compound	symmetry	case	theory	remark	result	experimental value
antifluorite dimagnesium germanide	Fm-3m	Ga-for-Mg substitution, substituted fraction x = 1/32	r2SCAN meta-GGA	-	lattice parameter along the a axis 6.359 angstrom; mean dopant-site bond length (CN = 4) 2.709 angstrom; volume change per atom -0.355 %	-
Hf2NbWC4	P-1	-	r2SCAN meta-GGA	-	lattice parameter along the a axis 3.186 angstrom; b 5.517 angstrom; lattice parameter c 5.555 angstrom	-
TlKIn2O2	Cm	pressurized to 8 GPa	r2SCAN meta-GGA	-	lattice parameter along the a axis 11.03 angstrom; b 3.264 angstrom; lattice parameter c 6.287 angstrom; crystal density 7.511 g/cc; mean nearest-neighbour (NN) spacing 2.323 angstrom; minimum first-shell distance around Tl 2.676 angstrom	-
CsBi4Te6	C2/m	-	PBE+D3	-	lattice parameter along the a axis 51.641 angstrom; b 4.382 angstrom; lattice parameter c 14.408 angstrom; β 101.42 degrees	a = 51.92, b = 4.402, c = 14.512 Å (single crystal, 293 K, single-crystal X-ray diffraction, on the paper's own axes)
sudovikovite (platinum(IV) selenide)	-	uniaxial [11-20] strain of -0.5%	r2SCAN+D3(BJ)	-	lattice parameter along the a axis 3.732 angstrom; lattice parameter c 5.230 angstrom; crystal density 9.325 g/cc; mean nearest-neighbour (NN) spacing 2.511 angstrom; minimum first-shell distance around Se 2.511 angstrom; largest Se–ligand distance in the first coordination shell 2.515 angstrom	unstrained PtSe2 (P-3m1): density = 9.53 g/cm³; unstrained PtSe2 (trigonal, C6, P-3m1): a = 3.724, c = 5.062 Å
AsOF	Pna2_1	-	HSE06+D3	doubtful: two programs disagree under rVV10	lattice parameter along the a axis 6.316 angstrom; b 7.805 angstrom	-
La4SeS3O4	Cm	at 2 GPa	r2SCAN meta-GGA	-	lattice parameter along the a axis 5.943 angstrom; b 13.22 angstrom; lattice parameter c 5.939 angstrom; crystal density 5.655 g/cc; mean nearest-neighbour (NN) spacing 2.302 angstrom; minimum first-shell distance around Se 2.225 angstrom	-
C15 GdFe2	Fd-3m	-	B3LYP	-	lattice parameter along the a axis 7.522 angstrom	a = 7.367 Å (as prepared, not degassed, possible hydrogen contamination)
Heusler Pd2ZrAl	Fm-3m	-	DFT (PBE)	-	lattice parameter along the a axis 6.461 angstrom	a = 6.406 Å (polycrystal, powder XRD)
MnNi3	R-3m	-	r2SCAN meta-GGA	-	lattice parameter along the a axis 5.015 angstrom; lattice parameter c 6.145 angstrom; crystal density 8.597 g/cc; mean nearest-neighbour (NN) spacing 2.508 angstrom; mean bond length at the Mn site for 12-fold coordination 2.508 angstrom	-
tetragonal pentamolybdenum trisilicide	-	-	HSE06+D3	-	lattice parameter along the a axis 9.494 angstrom; lattice parameter c 4.796 angstrom	a = 9.642, c = 4.905 Å (W5Si3 type)
half-Heusler MnNiSb	F-43m	-	RPBE	-	lattice parameter along the a axis 5.970 angstrom	a = 5.929 Å (C1_b)
AgSn2	Fm-3m	biaxially strained by -0.8% in the (111) plane	r2SCAN meta-GGA	-	lattice parameter along the a axis 6.746 angstrom; crystal density 7.476 g/cc; mean nearest-neighbour (NN) spacing 2.919 angstrom; minimum first-shell distance around Sn 2.919 angstrom; largest Sn–ligand distance in the first coordination shell 2.928 angstrom; out-of-plane strain ε⊥ for the (111) orientation 2.001 %	-
Nb4Ru5Zn	P4/mmm	-	r2SCAN meta-GGA	-	lattice parameter along the a axis 3.157 angstrom; lattice parameter c 15.37 angstrom; crystal density 10.22 g/cc; mean nearest-neighbour (NN) spacing 2.687 angstrom; minimum atomic pair distance r_min 2.634 angstrom	-
L13 Pt3Cu	-	-	r2SCAN meta-GGA	-	lattice parameter along the a axis 5.446 angstrom; b 7.734 angstrom; lattice parameter c 2.747 angstrom; crystal density 18.62 g/cc; mean nearest-neighbour (NN) spacing 2.723 angstrom	-
thallium bismuth ditelluride (TlBiTe2)	R-3m	-	PBE0	-	lattice parameter along the a axis 4.538 angstrom; lattice parameter c 23.937 angstrom	a = 4.526, c = 23.12 Å (X-ray diffraction)
PtCu3Zn4	Pmma	Ga substituting for Zn (site 2 of 2), 1 in 16	r2SCAN meta-GGA	-	lattice parameter along the a axis 8.580 angstrom; b 5.460 angstrom; lattice parameter c 4.446 angstrom; mean dopant-site bond length (CN = 12) 2.653 angstrom; volume change per atom 0.255 %	-
TlTaS3	Pnma	-	r2SCAN+rVV10	-	lattice parameter along the a axis 9.194 angstrom; b 3.503 angstrom; lattice parameter c 14.274 angstrom	a = 9.228, b = 3.503, c = 14.209 Å (diffraction, on the paper's own axes)
Cs2In2(Te4O10)(TeO3)2	P-1	-	DFT (PBEsol)	-	lattice parameter along the a axis 5.807 angstrom; b 7.794 angstrom; lattice parameter c 11.180 angstrom; angle between the b and c axes 78.61 degrees; β 89.70 degrees; interaxial angle gamma 70.84 degrees	-
AlCu	I4_1/amd	-	r2SCAN meta-GGA	-	lattice parameter along the a axis 3.686 angstrom; lattice parameter c 7.761 angstrom; crystal density 5.702 g/cc; mean nearest-neighbour (NN) spacing 2.607 angstrom	AlCu (body-centered orthorhombic): density = 5.13 g/cm³
claudetite (As2O3)	P21/c	-	vdW-DF-cx	-	lattice parameter along the a axis 4.505 angstrom; b 12.731 angstrom; lattice parameter c 6.717 angstrom; β 126.88 degrees	a = 4.546, b = 13.001 Å (X-ray diffraction, on the paper's own axes)
Mo2IrRh	Pmm2	-	r2SCAN meta-GGA	-	lattice parameter along the a axis 2.747 angstrom; b 4.419 angstrom; lattice parameter c 4.813 angstrom	-
MnRhCoGe	F-43m	uniaxial [111] strain of -1%	DFT (PBEsol)	-	lattice parameter along the a axis 5.840 angstrom; crystal density 9.652 g/cc; mean nearest-neighbour (NN) spacing 2.502 angstrom; minimum first-shell distance around Ge 2.497 angstrom; largest Ge–ligand distance in the first coordination shell 2.539 angstrom; average strain perpendicular to the loading direction 0.286 %	MnRhCoGe (LiMgPdSn-type (Y-type) cubic Heusler, F-43m): a = 5.89 Å (300 K, powder XRD)
Heusler Co2TiSn	-	-	HSE06+D3	-	lattice parameter along the a axis 5.986 angstrom	a = 6.077 Å